Calculated properties

Crystal  Symmetry  Case  Theory  Remark  Volume per atom [A^3/atom]  observed
As2Ca2Sr  P-3m1  -  SevenNet-0 (machine-learned potential)  -  31  -
CLaOs2Zn2  P4/mmm  -  r²SCAN  -  16  -
Br4Cl3SV3  Cm  -  r2SCAN+U+rVV10  -  24  -
BaCuSn3  I4mm  -  MACE-MPA-0 (machine-learned potential)  -  28  -
GdHO2  P2_1/m  -  GGA-PBEsol  -  11  -
C2Cr2Y  Fddd  -  r²SCAN  -  12  -
HgMg2Te4Zn  Pmm2  -  mBEEF  -  33  -
Mg(SCN)2·4H2O  P2_1/c  -  r2SCAN+rVV10  -  12  volume 12.83 Å³/atom (diffraction)
Cu2Al  Cmcm  -  BEEF-vdW  -  13  -
As2Ga4PSb  P-42m  -  r²SCAN  -  24  -
B6Eu  Pm-3m  -  AM05  -  10  volume 10.51 Å³/atom (diffraction)
W3Ru3Cd  Cm  -  r²SCAN  -  16  -
F5Nb2  Im-3m  -  r²SCAN  -  13  volume 13.08 Å³/atom (diffraction)
BeHg3SeTe3  Amm2  pressurized to 3 GPa  GGA-PBEsol  -  28  -
MnPt5Ta4  P4/mmm  -  r²SCAN  -  16  -
CuPt-ordered Ga0.5Al0.5As  R3m  -  r2SCAN+rVV10  -  23  -
IrNi  P4/nmm  -  r²SCAN  -  13  -
HfN3TiZr  P2/m  -  GGA-PBEsol  -  11  -
rock-salt TaC  Fm-3m  +1.6% biaxial strain in the (001) plane  MACE-MPA-0 (machine-learned potential)  -  11  unstrained TaC (Fm-3m): volume 11.04 Å³/atom (diffraction)
CoCuF5Na  P-1  -  r2SCAN+U  -  12  -
Al2O18Se6Sr3  R-3c  -  r²SCAN  -  14  -
C4H12AuN2O6  C2/c  -  rVV10  -  9  -
PbS3SnTl2  Cm  -  PET-MAD-S 1.6 (machine-learned potential)  -  28  -
BaGa5Ru2  Immm  -0.5% isotropic strain within the (001) plane  r²SCAN  -  21  -
Li0.75Ag0.25TaO3  R3c  random alloy  r²SCAN  -  11  -
I4MnRb2  I4/mmm  -  GGA-PBEsol  not the ground state  41  -
BrF2Rb  P6_3/mmc  -  r²SCAN  -  27  -
SnV2Br6  P2221  -  r²SCAN  -  31  -
Ag2Zn3Al3  R32  -  r²SCAN  -  16  -
IrMoO6Ru  P-3m1  pressurized to 6 GPa  GGA-PBEsol  doubtful: the cell isn't fully relaxed  9  -
Cu2CdSnTe4  I-42m  -  r2SCAN+rVV10  -  30  -
C12H4Br4O2  P2_1/c  pressurized to 4 GPa  r2SCAN+D3(BJ)  -  12  C12H4Br4O2 (P21/c) at ambient pressure: volume 14.55 Å³/atom (100 K, diffraction)